Calculated properties

kamiokite (Mo3Fe2O8) by HSE06+D3 (remark: D3 may have made this false) => calculated E_gap 2.01 eV; vs observed: band gap 1.08 eV (300 K, ellipsometry)
TaCl4 in C2/m by PBE0 => calculated E_gap 3.04 eV